Computed values

barium thorium selenide (Ba3ThSe7) (Imm2, no. 44) | DFT-PBEsol | volume: 31 Å^3/atom
Ti6ZnGa (Pm-3) | DFT-r2SCAN | volume: 16 Å^3/atom
Pt3Ni3Zn2 intermetallic (Pmmm, no. 47) | SevenNet-0 (machine-learned potential) | volume: 13 Å^3/atom
NaCo(CO3)(PO4) (P21) | r2SCAN+U | volume: 12 Å^3/atom
Al1 C4 Cs2 O12 Sc1 (P-1, no. 2) | DFT-HSE06 | volume: 14 Å^3/atom
C1 Cl1 F3 (Cmc21, no. 36) | r2SCAN+D3(BJ) (remark: doubtful: two programs disagree under rVV10) | volume: 16 Å^3/atom
cesium magnesium bismuth telluride (CsMg2BiTe) (Pnma, no. 62) | HSE06+D3 | volume: 33 Å^3/atom
Zr4In5Al2 (P2/m) | DFT-r2SCAN | volume: 21 Å^3/atom
Fe4PdPt4 intermetallic (I4/mmm, no. 139) | DFT-r2SCAN | volume: 14 Å^3/atom
Ta6VFe intermetallic (Cmmm, no. 65) | DFT-r2SCAN | volume: 17 Å^3/atom
strontium palladium gallium arsenide (SrPd2GaAs) (P4/nmm, no. 129) | DFT-r2SCAN | volume: 20 Å^3/atom
strontium ruthenium oxide (Sr3RuO6) (C2/m, no. 12) | DFT-r2SCAN | volume: 15 Å^3/atom
TiNi7 intermetallic (Fm-3m, no. 225) | DFT-r2SCAN | volume: 11 Å^3/atom
S7 Sn4 Te1 (R3m, no. 160) | vdW-DF3-opt1 | volume: 24 Å^3/atom
In1 Li1 S4 Te1 (Imma, no. 74) | DFT-r2SCAN | volume: 23 Å^3/atom
Br4 Cl2 Na1 Rb1 Te1 (C2, no. 5) | PET-OMAD-S+D3(BJ) (machine-learned potential) (remark: doubtful: it relaxed to a cell whose proportions differ from the given one's by over 8%) | volume: 33 Å^3/atom
wolframite-type InNbO4 | BLYP | volume: 13 Å^3/atom [experiment: volume 11.96 Å³/atom (diffraction)]
Li1 O5 Si1 U1 (C2/c, no. 15) | r2SCAN+U | volume: 14 Å^3/atom
V4W intermetallic (R-3m, no. 166) | MACE-MPA-0 (machine-learned potential) | volume: 14 Å^3/atom
RbMgRu2O8 (P-3) | DFT-r2SCAN | volume: 17 Å^3/atom
Mn3Sn2S2 (R-3m) | DFT-r2SCAN | volume: 19 Å^3/atom
monteponite (CdO) | SevenNet-0 (machine-learned potential) | volume: 14 Å^3/atom [experiment: volume 12.94 Å³/atom (diffraction)]
Cd2 Rb2 S1 Se2 (C2/m, no. 12) | r2SCAN+rVV10 | volume: 31 Å^3/atom
cadmium magnesium zinc oxide (CdMg3ZnO5) (P1, no. 1) | DFT-PBEsol | volume: 13 Å^3/atom
beryllium mercury zinc sulfide (BeHgZn3S5) (Imm2, no. 44) | SCAN+rVV10 | volume: 19 Å^3/atom
Sc5RhCu4 (P4/mmm) | DFT-PBEsol | volume: 17 Å^3/atom
CoPd3 intermetallic (P4/mmm, no. 123), +1% biaxial strain in the (001) plane | DFT (LDA) | volume: 13 Å^3/atom
Ge1 In1 O3 (P-31m, no. 162) | DFT (LDA) | volume: 14 Å^3/atom
Ra2Cu2AmNbO8 (P4/mmm) | r2SCAN+U | volume: 14 Å^3/atom
palladium boride (Pd3B) (C2/m, no. 12) | DFT-r2SCAN | volume: 13 Å^3/atom [experiment: Pd3B (Pnma): volume 12.49 Å³/atom (diffraction)]
Magnéli phase Ti7O13 | r2SCAN+U | volume: 11 Å^3/atom [experiment: volume 10.52 Å³/atom (diffraction)]
lanthanum yttrium oxide (La2YO2) (I4/mmm, no. 139) | DFT-PBEsol | volume: 28 Å^3/atom